Formula  Symmetry  Case  Theory  Remark  Result  measured
Sr2Ag6In  P-3m1  -  DFT-HSE06  -  atomic volume 23.9 Å³ per atom  -
C14H15NO4  P-1  -  r2SCAN+rVV10 shifted to the HSE06 gap  -  refractive index at 589 nm in a direction 50° from the a axis 1.54; refractive index at 589 nm in a direction 41° from the a axis 1.97; refractive index at 589 nm at 14° to the c axis 2.03  -
15R-ZnS  R3m  S vacancy, site 3a at 0 0 0.58, in the growth that favours it most  r2SCAN with HSE06 band edges  -  defect formation energy at the valence band maximum (q = +2) -1.12 eV; defect formation energy at the valence band maximum (q = +1) 0.88 eV; defect formation energy at the valence band maximum (q = 0) 2.04 eV; defect formation energy at the valence band maximum (q = -1) 5.01 eV; defect formation energy at the valence band maximum (q = -2) 7.98 eV  -
crystalline HfTiC2/HfSiO4 gate stack, with 4.5 interfacial O atoms per nm²  -  -  DFT-r2SCAN  a learned potential made the glass  separated-electrode WF 4.590 eV  -
GeSbTe3  R3m  -  Eliashberg theory (on r2SCAN's linear response, with PBEsol's spin-orbit correction)  -  Sommerfeld coefficient γ (r2SCAN, SOC-corrected where applicable) 9.25 mJ/(mol K²); superconducting transition temperature from anisotropic Eliashberg theory in r2SCAN, including any correction for spin-orbit coupling 1.2 K; electron-phonon coupling constant 0.59; superconducting Tc within the isotropic approximation to Eliashberg theory 1.1 K; clean-limit λL (r2SCAN, SOC-corrected where applicable) 71 nm; ξ0 (clean limit, r2SCAN + any SOC correction) 440 nm  -
Y2NbRuSi2  P-4m2  Ru-99 Moessbauer spectrometry  DFT-r2SCAN  -  chemical isomer shift of Ru relative to ruthenium metal -0.25 mm/s; signed quadrupole coupling constant (QCC) of Ru 0.39 mm/s; Vzz at the Ru nucleus 5.06 ×10²¹ V/m²; (Vxx − Vyy)/Vzz at the Ru site 0.00  -
CdI2-type HfS2  -  -  CAM-B3LYP  -  calculated widest band gap in the vicinity of the Fermi level 4.563 eV; calculated electronic gap between occupied and empty levels 4.563 eV  band gap 1.99 eV (1T, CdI2-type, 300 K, optical absorption)
Fr2CrSe2  Ibam  -  r2SCAN+rVV10  -  Vzz at the Se nucleus -6.01 ×10²¹ V/m²; (Vxx − Vyy)/Vzz at the Se site 0.75  -
TmSb(110) surface  Fm-3m  half a plane of TmSb termination above TmSb  r2SCAN+rVV10  -  Δz of surface Tm (positive away from the slab center) -0.29 Å; Δz of surface Sb (positive away from the slab center) 0.09 Å  -
SrSO4  Cmcm  -  DFT-r2SCAN  -  energy above the convex hull 9 meV/atom; E_coh per atom 5.10 eV/atom; volumetric mass density 3.50 g/cc  SrSO4 (phase not stated): density 3.96 g/cm³ (orthorhombic)
KPCl6  F-43m  -  r2SCAN+rVV10 shifted to the HSE06 gap  -  refractive index in the long-wavelength limit 1.76; ion-clamped dielectric constant 3.08; n(589 nm) 1.79; direct absorption onset at α = 1 μm⁻¹ 3.39 eV; calculated absorption onset relative to the band gap 0.98 eV; direct absorption onset at α = 10 μm⁻¹ 4.28 eV  -
Ba2Rh6SnAs  R-3  -  DFT-r2SCAN  -  Vzz at the Sn nucleus -18.3 ×10²¹ V/m²; (Vxx − Vyy)/Vzz at the Sn site 0.00; Vzz at the As nucleus 5.20 ×10²¹ V/m²; (Vxx − Vyy)/Vzz at the As site 0.00; magnitude of CQ(As) 39.1 MHz; max. NQR freq. (As) 19.6 MHz  -
SrAgScSe3  P21/m  -  DFT-r2SCAN  -  bulk elastic modulus 50 GPa  -
TlMnIO6  P312  -  DFT-r2SCAN  -  paramagnetic Curie–Weiss temperature -31 K  -
SmPd3S4  Pm-3n  -  DFT-r2SCAN  -  CIELAB lightness 69; colour parameter a* 5; CIELAB b* 2; C*ab 5  -
RaCrP2O7  P-1  -  r2SCAN+U  -  m*_DOS (electrons) 20 mₑ; effective conduction band density of states (300 K) 2.2e+21 cm⁻³; energy offset of the next same-spin conduction band 0.00 eV; effective mass of a hole (m*h) 42 mₑ; mdh* 16 mₑ; VB effective density of states at room temperature 1.6e+21 cm⁻³  -